a Pourbaix diagram (r2SCAN, with tabulated energies of ions and oxides) gives intermetallic Sc3Os2Tl (space group #123) (pH: 7) a Pourbaix decomposition energy at pH 7 and 1.23 V of 5.70 eV atom⁻¹, a fraction of non-O, non-H atoms dissolved or released as gas at pH 7 and 1.23 V of 33 % and a volume of O-bearing solid corrosion products normalized to the volume of material consumed (pH 7, 1.23 V) of 1.1.